Calculated properties

Within r²SCAN, Au₃Cu₅ [Cmmm, No. 65] ((001) plane strained biaxially by +1.2%) is found to have a lattice parameter a of 7.565 Å, a cell length b of 7.814 Å, a unit cell dimension c of 3.768 Å, a mass per unit volume of 13.55 g cm⁻³, a mean distance to the closest neighbouring atom of 2.646 Å and a smallest first-neighbour distance of copper of 2.630 Å. Experimentally, Pd2SnTi (Fm-3m) has a = 6.335 Å (cubic MnCu2Al-type full Heusler, 300 K, powder XRD). Heusler Pd₂SnTi was studied in HSE06+D3, where its lattice parameter a equals 6.301 Å. Within r²SCAN+rVV10, Se₈SnTa₂V [P3m1, No. 156] (-1% uniaxial strain parallel to [11-20]) is found to have a lattice parameter a of 3.577 Å, a unit cell dimension c of 25.14 Å, a mass per unit volume of 6.984 g cm⁻³, a mean distance to the closest neighbouring atom of 2.595 Å, a smallest first-neighbour distance of tin of 2.641 Å and a maximum first-shell bond length around tin of 2.653 Å. Pt substituting for Fe in MnFe2Si [Fm-3m] (1 in 16) was studied in GGA-PBEsol, where its lattice parameter a equals 5.560 Å, its mean distance between the dopant and its 8 nearest neighbours equals 2.495 Å and its relative change in volume per atom equals 2.092 %. CdKNaS₄Sn [I-4, No. 82] was studied in HSE, where its lattice parameter a equals 6.954 Å, its unit cell dimension c equals 9.070 Å, its mass per unit volume equals 3.191 g cm⁻³, its mean distance to the closest neighbouring atom equals 2.565 Å and its min. internuclear distance equals 2.392 Å. Experiment gives SrHfO3 (Pnma) a = 4.069 Å (perovskite, pseudocubic cell, on the paper's own axes). orthorhombic strontium hafnate [Pnma, No. 62] was studied in LAK, where its lattice parameter a equals 5.836 Å, its cell length b equals 8.220 Å and its unit cell dimension c equals 5.808 Å. Within r²SCAN, Ga8PAs6Sb [Pm] is found to have a lattice parameter a of 6.985 Å, a cell length b of 4.031 Å and a unit cell dimension c of 13.36 Å. ScNbO4 [C2/m] was studied in HSE, where its lattice parameter a equals 12.85 Å, its cell length b equals 3.889 Å, its unit cell dimension c equals 6.833 Å, its mass per unit volume equals 4.107 g cm⁻³, its mean distance to the closest neighbouring atom equals 1.922 Å and its angle β between the conventional lattice vectors a and c equals 107.1 degrees.